DFT results

- Sr3Au7Ge4 [#44]: DFT (r2SCAN) convex hull distance ΔE_hull 26 meV atom⁻¹, cohesive energy 3.74 eV/atom, DOS(E_F) 0.28 per eV per atom, band value of the electronic specific heat coefficient 9.4 mJ/(mol K²), D_calc 10.8 g/cm^3, formation energy with SOC -0.542 eV/atom
- Ti3Ir [#225]: DFT (r2SCAN) convex hull distance ΔE_hull 0.0 meV atom⁻¹, cohesive energy 5.92 eV/atom, DOS(E_F) 0.55 per eV per atom, band value of the electronic specific heat coefficient 5.16 mJ/(mol K²), D_calc 8.92 g/cm^3, formation energy with SOC -0.626 eV/atom [measured: Ti3Ir (Pm-3n): Sommerfeld coefficient 22.48 mJ/(mol K²) (from the heat capacity, on a polycrystal)]
- YGe [#62]: DFT (r2SCAN) convex hull distance ΔE_hull 0.0 meV atom⁻¹, cohesive energy 4.97 eV/atom, DOS(E_F) 0.41 per eV per atom, band value of the electronic specific heat coefficient 1.96 mJ/(mol K²), D_calc 5.91 g/cm^3
- CoPtZnGa [#216]: DFT (r2SCAN) convex hull distance ΔE_hull 30 meV atom⁻¹, cohesive energy 4.08 eV/atom, DOS(E_F) 0.21 per eV per atom, band value of the electronic specific heat coefficient 2.00 mJ/(mol K²), D_calc 12.11 g/cm^3, formation energy with SOC -0.385 eV/atom
- Nb5In2 [#12]: DFT (r2SCAN) convex hull distance ΔE_hull 56 meV atom⁻¹, cohesive energy 5.31 eV/atom, DOS(E_F) 0.88 per eV per atom, band value of the electronic specific heat coefficient 14.49 mJ/(mol K²), D_calc 8.66 g/cm^3
- FeNi4Pt [#12]: DFT (r2SCAN) convex hull distance ΔE_hull 19 meV atom⁻¹, cohesive energy 4.97 eV/atom, DOS(E_F) 0.59 per eV per atom, band value of the electronic specific heat coefficient 8.28 mJ/(mol K²), D_calc 11.55 g/cm^3, formation energy with SOC -0.141 eV/atom
- Sc6RuGa5 [#65]: DFT (r2SCAN) convex hull distance ΔE_hull 14 meV atom⁻¹, cohesive energy 4.40 eV/atom, DOS(E_F) 0.35 per eV per atom, band value of the electronic specific heat coefficient 10.0 mJ/(mol K²), D_calc 5.49 g/cm^3
- Mg2Ag4Zn3 [#12]: DFT (r2SCAN) convex hull distance ΔE_hull 26 meV atom⁻¹, cohesive energy 2.25 eV/atom, DOS(E_F) 0.24 per eV per atom, band value of the electronic specific heat coefficient 5.13 mJ/(mol K²), D_calc 7.53 g/cm^3
- Hf6CO [#12]: DFT (r2SCAN) convex hull distance ΔE_hull 97 meV atom⁻¹, cohesive energy 7.02 eV/atom, DOS(E_F) 0.52 per eV per atom, band value of the electronic specific heat coefficient 9.76 mJ/(mol K²), D_calc 12.91 g/cm^3, formation energy with SOC -0.938 eV/atom
- SrPdGe3 [#107]: DFT (r2SCAN) convex hull distance ΔE_hull 0.0 meV atom⁻¹, cohesive energy 4.07 eV/atom, DOS(E_F) 0.34 per eV per atom, band value of the electronic specific heat coefficient 4.05 mJ/(mol K²), D_calc 6.62 g/cm^3
- Ag5Zn [R-3c]: DFT (r2SCAN) convex hull distance ΔE_hull 13 meV atom⁻¹, cohesive energy 2.64 eV/atom, DOS(E_F) 0.26 per eV per atom, band value of the electronic specific heat coefficient 3.72 mJ/(mol K²), D_calc 10 g/cm^3
- LaAgAs2 [#42]: DFT (r2SCAN) convex hull distance ΔE_hull 14 meV atom⁻¹, cohesive energy 4.08 eV/atom, DOS(E_F) 0.18 per eV per atom, band value of the electronic specific heat coefficient 1.64 mJ/(mol K²), D_calc 7.22 g/cm^3 [measured: LaAgAs2 (Pbcm): Sommerfeld coefficient 1.2 mJ/(mol K²) (from 2 to about 6 K, from the heat capacity, on a single crystal)]